Simulation summary

Crystal  Space group  System  Functional  Remark  Result  observed
MnSrTeO$_{6}$  P312  -  HSE06  -  net spin moment 0.33 μ_B/atom  -
SnCrPtO$_{6}$  P4$_{2}$nm  -  r2SCAN  -  N$_{v}$ at 300 K 2.3e+20 cm^-3; energy separation to the next valence band of the same spin 0.00 eV; ΔE to VB top of opposite spin 0.32 eV  -
BiAgBa  P6$_{3}$/mmc  n-type carriers  r2SCAN+SOC  The undoped crystal's own electrons and holes change the coefficient by 10 μV/K or more up to 10¹⁹ per cm³ at 300 K, up to 10²⁰ at 600 K and up to 10²⁰ at 900 K, and the second set's often at heavier doping and lower temperature too. Those values hang on the overlap, and on giving electrons and holes the same relaxation time. r2SCAN can close a real gap  peak relaxation-time-normalized power factor at 300 K with S at least 100 μV K⁻¹ in absolute value 15 ×10¹⁰ W/(m K² s)  -
Bi$_{2}$TeO$_{6}$  P2$_{1}$/c  -  r2SCAN  -  CBM effective mass 1.30 m_e  -
SnZnCu$_{2}$S$_{4}$  I$\bar{4}$  -  PET-OMat-S (machine-learned potential)  -  V/N 20.3 Å³/atom  volume 20.02 Å³/atom (293 K, diffraction)
Ba$_{4}$AsPCl$_{2}$  P2/m  -  r2SCAN+rVV10  -  P 3p electron count per atom (filled states) 5.0; centroid of the occupied P 3p PDOS (E$_{VBM}$ = 0) -0.41 eV; Cl 3p electron count per atom (filled states) 5.8; centroid of the occupied Cl 3p PDOS (E$_{VBM}$ = 0) -4.67 eV  -
Mg$_{2}$AsN$_{3}$  Cmc2$_{1}$  point defect As$_{N}$, Wyckoff site 8b, x = 0.15, y = 0.19, z = 0.41  r2SCAN with HSE06 band edges  further charges may be stable  emission linewidth at 300 K for electron capture by the +1 charge state 0.47 eV  -
Np2Rh2Sn  P4/mbm  +3% uniaxial strain along [001]  PBEsol+SOC  -  DOS near E$_{F}$ (about ±0.2 eV) 2.300 states/eV per atom; maximum local spin moment 2.823 μB; maximum absolute site-resolved orbital moment m$_{orb}$ 2.758 μB  -
RuNiCa$_{2}$Si$_{2}$  P$\bar{4}$m2  -  r2SCAN  -  plasma energy 3.57 eV; Fermi velocity v$_{F}$ (rms) 4.18 ×10⁵ m/s; ρ$_{0λ}$ product 16.9 ×10⁻¹⁶ Ω m²; ω$_{p}$,min 3.47 eV; max. plasma freq. 3.62 eV; ρλ product along the best axis 16.2 ×10⁻¹⁶ Ω m²  -
RhPdRbF$_{6}$  Imma  -  r2SCAN  -  CBM effective mass 2.50 m_e  -
Sn$_{2}$BaSb$_{2}$  R$\bar{3}$m  -  r2SCAN+rVV10  -  Ba 5p electron count per atom (filled states) 6.0; barium 5p band centre (filled states only, Fermi level at zero) -14.47 eV; Sn 5s electron count per atom (filled states) 1.7; tin 5s band centre (filled states only, Fermi level at zero) -7.14 eV; Sn 5p electron count per atom (filled states) 2.3; tin 5p band centre (filled states only, Fermi level at zero) -3.74 eV  -
AmBa$_{2}$SbO$_{6}$  R$\bar{3}$  -  r2SCAN  -  m$_{e}$* (∥ ab) 3.4 m_e; electron effective mass along the c axis 2.6 m_e  -
SnAg$_{2}$Te$_{2}$S  Cmc2$_{1}$  -  HSE06+SOC  -  intrinsic carrier concentration at 300 K 4.3e+14 cm^-3; intrinsic carrier concentration at 600 K 1.8e+17 cm^-3; intrinsic carrier concentration at 900 K 1.9e+18 cm^-3  -
Mn$_{3}$Te$_{8}$  R$\bar{3}$  -  r2SCAN+rVV10  -  Fermi-level DOS including spin-orbit effects 0.39 per eV per atom  -
Zr3Se5Te  R3  -  r2SCAN+D3(BJ)  -  V/N 26.6 Å³/atom  -
double perovskite ScCa$_{2}$SbO$_{6}$  -  point defect Sc$_{Sb}$, in the growth limit that most favours this defect  r2SCAN with HSE06 band edges  further charges may be stable  charge-state -1 formation energy (E$_{F}$ at the VB maximum) 4.51 eV; charge-state -2 formation energy (E$_{F}$ at the VB maximum) 6.01 eV  -